First-principles data

Task: estimate the r2SCAN meta-GGA result for CoZr2 (Pnma).
Answer: ΔHf -0.2 eV atom⁻¹
Experimentally, CoZr2 (I4/mcm) has a formation enthalpy of -79.3 kJ/mol (by direct synthesis calorimetry).

Q: What does r2SCAN meta-GGA give for Cu2TiZn (F-43m)?
A: The ΔHf is -0.1 eV atom⁻¹.